First-principles data

compound & space group & system & expt. & method & remark & result \\
\hline
AlPd$_6$Mg & No. 123 & - & - & r2SCAN & - & energy above hull 29 meV/atom; cohesive energy 4.27 eV/atom; states at Fermi level 0.81 per eV per atom; unenhanced Sommerfeld coefficient 15.28 mJ/(mol K²); density 9.65 g/cm³ \\
lithium disilicate (Li2Si2O5) & No. 37 & - & heat capacity 144.7 J/(mol K) (powder, 298.15 K, adiabatic calorimetry) & r2SCAN & - & isochoric heat capacity (50 K) 12.6 J/(mol K); isochoric heat capacity (100 K) 42.3 J/(mol K); isochoric heat capacity (200 K) 101.7 J/(mol K); isochoric heat capacity (298 K) 141.3 J/(mol K); isochoric heat capacity (600 K) 192.6 J/(mol K); isochoric heat capacity (1000 K) 211.5 J/(mol K) \\
CoRh$_2$Ru$_2$ & No. 71 & - & - & PBEsol+DMFT & - & electronic heat capacity coefficient γ 20.830 mJ/(mol K²) \\
Ni$_2$NbTi$_2$ & No. 127 & - & - & r2SCAN & - & energy above hull 95 meV/atom; cohesive energy 5.25 eV/atom; states at Fermi level 0.73 per eV per atom; unenhanced Sommerfeld coefficient 8.60 mJ/(mol K²); density 7.04 g/cm³ \\
Al$_2$Hf$_3$ & No. 136 & - & - & r2SCAN & - & vibrational entropy (50 K) 22.5 J/(mol K); vibrational entropy (100 K) 63.5 J/(mol K); vibrational entropy (200 K) 127.5 J/(mol K); vibrational entropy (298 K) 171.5 J/(mol K); vibrational entropy (600 K) 255.0 J/(mol K); vibrational entropy (1000 K) 318.0 J/(mol K) \\
TaRh3 & R-3m & - & - & PBEsol+DMFT & - & electronic heat capacity coefficient γ 5.296 mJ/(mol K²) \\
IrMgSr & No. 62 & - & - & r2SCAN & - & energy above hull 77 meV/atom; cohesive energy 3.80 eV/atom; states at Fermi level 0.45 per eV per atom; unenhanced Sommerfeld coefficient 3.15 mJ/(mol K²); density 7.36 g/cm³; formation energy with spin-orbit coupling -0.223 eV/atom \\
apatite-type strontium chlorophosphate (Sr5(PO4)3Cl) & - & - & - & r2SCAN & - & isochoric heat capacity (50 K) 88 J/(mol K); isochoric heat capacity (100 K) 204 J/(mol K); isochoric heat capacity (200 K) 315 J/(mol K); isochoric heat capacity (298 K) 378 J/(mol K); isochoric heat capacity (600 K) 468 J/(mol K); isochoric heat capacity (1000 K) 500 J/(mol K) \\
Rh$_7$Ni$_3$ & No. 2 & - & - & r2SCAN & - & energy above hull 37 meV/atom; cohesive energy 5.17 eV/atom; states at Fermi level 1.24 per eV per atom; unenhanced Sommerfeld coefficient 29.2 mJ/(mol K²); density 11.49 g/cm³ \\
(010)-oriented Al$_5$Cu$_2$CoRu surface & No. 44 & thickness t = 6.2 Å & - & PBEsol+DMFT & - & electronic heat capacity coefficient γ 14.967 mJ/(mol K²) \\
Mn$_3$B$_7$O$_{13}$F boracite & - & - & - & r2SCAN+U & - & isochoric heat capacity (50 K) 29 J/(mol K); isochoric heat capacity (100 K) 101 J/(mol K); isochoric heat capacity (200 K) 228 J/(mol K); isochoric heat capacity (298 K) 326 J/(mol K); isochoric heat capacity (600 K) 487 J/(mol K); isochoric heat capacity (1000 K) 552 J/(mol K) \\
TiPTe & Immm & - & - & r2SCAN & - & energy above hull 68 meV/atom; cohesive energy 4.26 eV/atom; states at Fermi level 0.10 per eV per atom; unenhanced Sommerfeld coefficient 0.69 mJ/(mol K²); density 5.65 g/cm³; formation energy with spin-orbit coupling -0.806 eV/atom \\
Y$_6$GeC$_2$S$_3$ & No. 12 & - & - & r2SCAN & - & energy above hull 62 meV/atom; cohesive energy 5.93 eV/atom; states at Fermi level 0.10 per eV per atom; unenhanced Sommerfeld coefficient 2.9 mJ/(mol K²); density 4.88 g/cm³ \\
Ga$_2$Ru$_3$Y & No. 191 & - & - & r2SCAN & - & energy above hull 68 meV/atom; cohesive energy 5.15 eV/atom; states at Fermi level 0.67 per eV per atom; unenhanced Sommerfeld coefficient 9.42 mJ/(mol K²); density 8.67 g/cm³ \\
barium hexafluoroarsenate (Ba(AsF6)2) & No. 1 & - & - & r2SCAN+rVV10 & - & vibrational entropy (50 K) 54 J/(mol K); vibrational entropy (100 K) 129 J/(mol K); vibrational entropy (200 K) 260 J/(mol K); vibrational entropy (298 K) 366 J/(mol K); vibrational entropy (600 K) 591 J/(mol K); vibrational entropy (1000 K) 774 J/(mol K) \\
ZnSr$_2$Si$_3$ & No. 69 & - & - & r2SCAN, harmonic & - & ratio of the lowest phonon gap's upper edge to its lower (1 if there is no gap) by r2SCAN 1.12; zero-point energy by r2SCAN 35.5 meV per atom; vibrational entropy at 298 K by r2SCAN 192.0 J/(mol K) \\
ZnRbFr$_2$F$_6$ & No. 225 & - & - & r2SCAN & - & energy above hull 0.0 meV/atom; states at Fermi level 0.72 per eV per atom; unenhanced Sommerfeld coefficient 16.9 mJ/(mol K²); density 5.95 g/cm³; formation energy with spin-orbit coupling -2.598 eV/atom \\
filled skutterudite Ru$_4$ThP$_{12}$ & - & - & - & r2SCAN & - & vibrational entropy (50 K) 19 J/(mol K); vibrational entropy (100 K) 75 J/(mol K); vibrational entropy (200 K) 224 J/(mol K); vibrational entropy (298 K) 354 J/(mol K); vibrational entropy (600 K) 622 J/(mol K); vibrational entropy (1000 K) 833 J/(mol K) \\
Pd$_2$In with 3 of 16 Pd atoms replaced by Au & - & - & - & r2SCAN & - & volume change on forming from the elements -11.3 %; heat of formation -0.528 eV/atom; energy above competing phases -0.013 eV/atom \\
Ga$_3$Sr$_3$N$_5$ & No. 2 & - & - & r2SCAN & - & isochoric heat capacity (50 K) 46 J/(mol K); isochoric heat capacity (100 K) 110 J/(mol K); isochoric heat capacity (200 K) 186 J/(mol K); isochoric heat capacity (298 K) 222 J/(mol K); isochoric heat capacity (600 K) 258 J/(mol K); isochoric heat capacity (1000 K) 268 J/(mol K) \\
Ag$_2$Rh$_2$Ca$_3$SrN$_2$ & No. 69 & - & - & PBEsol+DMFT & - & electronic heat capacity coefficient γ 7.91 mJ/(mol K²) \\
Nb2AlC MAX phase & P63/mmc & - & Sommerfeld coefficient 6 mJ/(mol K²) (MAX phase, low-temperature heat capacity) & PBEsol+DMFT at 600 K with a fixed double counting & - & magnetic ions' share of the states at the poorer edge of the gap by DMFT, taken as 0 if there is no gap or a wide band sets it 0.00 %; electronic heat capacity coefficient by DMFT 4.44 mJ/(mol K²) \\
LiPaZrSe4 & Imma & - & - & r2SCAN+rVV10 & - & energy above hull 71 meV/atom; cohesive energy 5.14 eV/atom; states at Fermi level 0.43 per eV per atom; unenhanced Sommerfeld coefficient 7.07 mJ/(mol K²); density 5.89 g/cm³; formation energy with spin-orbit coupling -1.533 eV/atom \\
Ga$_8$Ag$_3$Ca$_3$ & No. 71 & - & - & r2SCAN & - & energy above hull 0.0 meV/atom; cohesive energy 3.11 eV/atom; states at Fermi level 0.26 per eV per atom; unenhanced Sommerfeld coefficient 8.5 mJ/(mol K²); density 6.14 g/cm³ \\
Ca2NiAl3 & R-3m & - & - & r2SCAN & - & energy above hull 85 meV/atom; cohesive energy 3.61 eV/atom; states at Fermi level 0.50 per eV per atom; unenhanced Sommerfeld coefficient 7.08 mJ/(mol K²); density 3.14 g/cm³ \\
In$_3$AuIr$_2$Y$_3$ & No. 189 & - & - & r2SCAN & - & energy above hull 23 meV/atom; cohesive energy 4.94 eV/atom; states at Fermi level 0.75 per eV per atom; unenhanced Sommerfeld coefficient 15.93 mJ/(mol K²); density 10.14 g/cm³; formation energy with spin-orbit coupling -0.809 eV/atom \\
Fe$_3$Sc$_2$Si & No. 194 & - & - & r2SCAN & - & isochoric heat capacity (50 K) 16.2 J/(mol K); isochoric heat capacity (100 K) 69.0 J/(mol K); isochoric heat capacity (200 K) 120.0 J/(mol K); isochoric heat capacity (298 K) 135.0 J/(mol K); isochoric heat capacity (600 K) 145.8 J/(mol K); isochoric heat capacity (1000 K) 148.2 J/(mol K) \\
a-Si-B-O (cation ratio Si:B = 80:20) & - & - & - & r2SCAN+rVV10 & a learned potential made the glass; the cells have voids & vibrational entropy at 300 K 1.67 k_B per atom; zero-point energy 110 meV/atom \\
Be$_2$Ce$_3$Si$_4$ & No. 12 & - & - & r2SCAN & - & energy above hull 0.0 meV/atom; cohesive energy 4.93 eV/atom; states at Fermi level 0.55 per eV per atom; unenhanced Sommerfeld coefficient 11.70 mJ/(mol K²); density 5.21 g/cm³ \\
Cr4MnGa & C2/m & - & - & r2SCAN & - & energy above hull 51 meV/atom; cohesive energy 3.36 eV/atom; states at Fermi level 0.74 per eV per atom; unenhanced Sommerfeld coefficient 10.38 mJ/(mol K²); density 6.79 g/cm³ \\
Na6CeO5 & I4mm & - & - & r2SCAN & - & vibrational entropy (50 K) 18 J/(mol K); vibrational entropy (100 K) 79 J/(mol K); vibrational entropy (200 K) 205 J/(mol K); vibrational entropy (298 K) 304 J/(mol K); vibrational entropy (600 K) 498 J/(mol K); vibrational entropy (1000 K) 647 J/(mol K) \\
niobium diboride (NbB2) & No. 166 & - & NbB2 (P6/mmm): Sommerfeld coefficient 2.22 mJ/(mol K²) (roughly, below 10 K, by relaxation calorimetry, on a polycrystal) & PBEsol+DMFT & - & electronic heat capacity coefficient γ 0.852 mJ/(mol K²) \\